Calculated properties

Formula & Space group & Case & Method & Remark & Result & measured \\
\hline
YTlS₂ & R-3m & - & DFT (PBEsol) & - & ρ 5.927 g/cc; avg. NN distance rNN 2.839 Å; a-axis length 3.961 Å; cell parameter along the c axis 22.11 Å; average nearest-neighbor distance at the 6-coordinate Y site 2.727 Å & a = 4.04, c = 22.47 Å (alpha-NaFeO2 type) \\
rock-salt sodium chloride & - & pressure: 4 GPa & PET-OMAD-S (machine-learned potential) & without LO-TO splitting & top zone-centre optical mode 219 cm^-1 & NaCl (Fm-3m): highest zone-centre phonon = 164 cm⁻¹ (film, far-infrared transmission) \\